Computed values

Sr5CaAs4P2 (Amm2)
functional: PET-OMAD-S (machine-learned potential)
volume: 28 Å³/atom

β-cadmium diphosphide (P43212, No. 96)
functional: HSE12+SOC
volume: 23 Å³/atom
lab value: volume 23.04 Å³/atom (diffraction)